DFT results

Measurements on CsI (Pm-3m) find a volume of 47.62 Å³/atom (diffraction). PET-OMATPES (a learned potential that was trained on r2SCAN), at its own relaxed structure and not DFT's predicts that B2 caesium iodide has a cell volume per atom of 48.6 Å3/atom.
HSE06 gives conduction electrons in Na3SmBr6 (R-3) a max. power factor/τ (T = 300 K) of 13 ×10¹⁰ W/(m K² s), a max. power factor/τ (T = 600 K) of 14 ×10¹⁰ W/(m K² s) and a max. power factor/τ (T = 900 K) of 13 ×10¹⁰ W/(m K² s).
r2SCAN shifted to the HSE06 gap gives Cs2AgCdF6 (I4/mmm) a refractive index perpendicular to the c axis at 589 nm of 1.89 and a n (E ∥ c, λ = 589 nm) of 1.65.
r2SCAN shifted to the HSE06 gap + SOC predicts that Rb2Pb2Te2S (C2/m) has a calculated absorption onset relative to the band gap of 0.20 eV, an energy at which direct absorption first reaches 10 per micrometre of 1.68 eV, a direct absorption coefficient at 589 nm of 12 per μm and an ideal PCE at 0.5 μm absorber thickness (direct transitions only) of 25.6 %.
evGW@r2SCAN gives NaAlAsH (P63mc) (+2% uniaxial strain along [11-20]) a calculated energy band gap of 3.27 eV.
HISS gives Y2TiAu6 (P6/mmm) a magnetic moment per atom of 0.19 μ_B/atom.
r2SCAN shifted to the HSE06 gap gives CsHF3 (P21/c) a zero-frequency electronic refractive index of 1.51, a high-frequency dielectric constant ε∞ of 2.28, a n at 589 nm of 1.55, a birefringence in the long-wavelength limit of 0.273, a double refraction for 589 nm light of 0.343 and an Abbe value of 14.
r2SCAN+rVV10 predicts that C6H6CaCl2N2O (Pc) has an elastic stiffness C11 of 26.3 GPa, an elastic stiffness C12 of 10.2 GPa, an elastic stiffness C13 of 6.8 GPa, an elastic stiffness C22 of 34.7 GPa, an elastic stiffness C23 of 15.2 GPa and an elastic stiffness C33 of 22.2 GPa.
r2SCAN predicts that Na3In3TcO8 (R-3m) has an energy above the convex hull of 20 meV atom⁻¹, an energy of cohesion of 4.45 eV/atom and a mass per unit volume of 5.45 g/cm³.
r2SCAN predicts that BaCu5As3 (Cmcm) has an avg. Bader charge (Ba) of 1.31 e, an avg. Bader charge (Cu) of 0.17 e and an avg. Bader charge (As) of -0.73 e.
r2SCAN+rVV10 gives FrLaHgS3 (Cmcm) a Vzz(Fr) of 11.8 ×10²¹ V/m², a Vzz(La) of -4.26 ×10²¹ V/m², a η of the EFG at La of 0.70, a La quadrupolar coupling constant CQ (absolute value) of 21.2 MHz and a maximum lanthanum nuclear quadrupole resonance (NQR) frequency of 4.31 MHz.
r2SCAN+rVV10 predicts that a bilayer with MoTeS on top of Mo0.75W0.25Te2 has an areal binding energy of 18.00 meV/Å², an interlayer distance d of 3.56 Å and an interfacial dipole of 0.216 eV.
r2SCAN+rVV10 with HSE06 band edges predicts that cubic manganese sulfide (100) with a tetragonal tin monoxide (001) overlayer has a hole barrier from the film into the substrate of 0.342 eV and an electron barrier from the substrate into the film of -2.24 eV.
r2SCAN with HSE06 band edges predicts that a Si_V center in Bi4V2O11 (P-1) (remark: further charges may be stable) has a PL band width W(300 K) for electron capture by the 0 state of 0.72 eV.
MACE-MPA-0 (machine-learned potential) predicts that AgIn3N2Se2 (P-4m2) has a formation energy from the elements of -0.10 eV/atom.
TASK gives HfZr3Se4H8 (R3m) a calculated energy band gap of 0.92 eV.
HSE06 gives Mn4Co3Ni (P4/mmm) a magnetic moment per atom of 2.45 μ_B/atom.
HSE06 + SOC gives a Si0.25Ge0.75/Si0.75Ge0.25 heterostructure, coherently strained to (001)-oriented Si0.25Ge0.75 an electron barrier from the first layer into the second layer of -0.496 eV, a hole barrier from the first layer into the second layer of 0.276 eV, a calculated band gap Eg of the first layer of 0.925 eV and a calculated band gap Eg of the second layer of 0.704 eV.
r2SCAN predicts that TiWInC (P63mc) has a 300 K lattice-scattering resistivity in the basal plane of 22.34 micro-ohm cm, a phonon-limited resistivity along the c axis at 300 K of 39.89 micro-ohm cm, a dimensionless electron–phonon coupling λel-ph of 0.343 and an electron mean free path at 300 K of 6.490 nm.
HSE06 gives C16H14IN5 (P21) a calculated minimum direct energy gap of 4.70 eV, a calculated E_gap with SO coupling of 4.62 eV and a calculated minimum vertical band gap in the presence of SOC of 4.69 eV.
r2SCAN+rVV10 gives K2PuI4Cl2 (C2/m) a nearest-neighbour bond length d(Pu–Cl) of 2.58 Å, a nearest-neighbour bond length d(Pu–I) of 2.99 Å and a nearest-neighbour bond length d(K–Cl) of 3.15 Å.
r2SCAN with HSE06 band edges gives an Au_i center in polar orthorhombic hafnium dioxide (Pca21) (in the growth that favours it most) (remark: further charges may be stable) a defect formation energy with EF halfway between the VBM and CBM of 7.37 eV.
r2SCAN shifted to the HSE06 gap gives Ti3O3N2 (Cmcm) a zero-frequency electronic refractive index of 2.62, a high-frequency dielectric constant ε∞ of 6.87, a n at 589 nm of 2.81, a birefringence in the long-wavelength limit of 0.291, a double refraction for 589 nm light of 0.409 and an Abbe value of 10.
r2SCAN+rVV10 gives zinc-blende aluminum antimonide (110) on a cubic Ca3BiN(110) substrate a d_min (film–substrate) of 3.00 Å.
r2SCAN with hybrid band edges predicts that amorphous SrO on SiGe (remark: a learned potential made the glass; this method failed its lab check) has an electron barrier from the semiconductor into the insulator of 1.232 eV and a hole barrier from the semiconductor into the insulator of 2.012 eV.
r2SCAN shifted to the HSE06 gap predicts that CsVMoO6 (P3) has a zero-frequency electronic refractive index of 2.04, a high-frequency dielectric constant ε∞ of 4.16, a n at 589 nm of 2.11, a birefringence in the long-wavelength limit of 0.307, a double refraction for 589 nm light of 0.358 and an Abbe value of 19.
PBEsol gives B2 VRu (Pm-3m) a bulk modulus B of 276 GPa.
r2SCAN predicts that benitoite-type KCaP3O9 has a Fröhlich α (electrons) of 2.87, an electron-polaron binding energy Eb of 176 meV, an electron polaron effective mass of 0.99 mₑ, a Frohlich coupling strength for holes of 9.04 and a ⟨ħω_LO⟩ of 59 meV.
r2SCAN with HSE06 band edges gives the a-HfO2–CaPd interface (remark: a learned potential made the glass; doubtful) a Schottky barrier height for holes of 4.54 eV.
r2SCAN gives Mn2VGa (P4/mmm) a nearest-neighbour bond length d(Mn–Ga) of 2.62 Å and a nearest-neighbour bond length d(Mn–V) of 2.62 Å.
r2SCAN predicts that SrZnSn2 (P21/m) has an avg. Bader charge (Sr) of 1.39 e, an avg. Bader charge (Zn) of -0.19 e and an avg. Bader charge (Sn) of -0.60 e.
r2SCAN predicts that La2Rh8As (Amm2) has an avg. Bader charge (La) of 1.61 e, an avg. Bader charge (Rh) of -0.38 e and an avg. Bader charge (As) of -0.18 e.